According to r2SCAN+rVV10, tetragonal S1 Sb1 U1 in I4/mmm, no. 139 has a volume of 24.4 Å3/atom. According to r2SCAN, cuprite Cu2O (pressurized to 12 GPa) has a volume of 11.9 Å3/atom. Experimentally, Cu2O (Pn-3m) at ambient pressure has a volume of 12.97 Å³/atom (diffraction).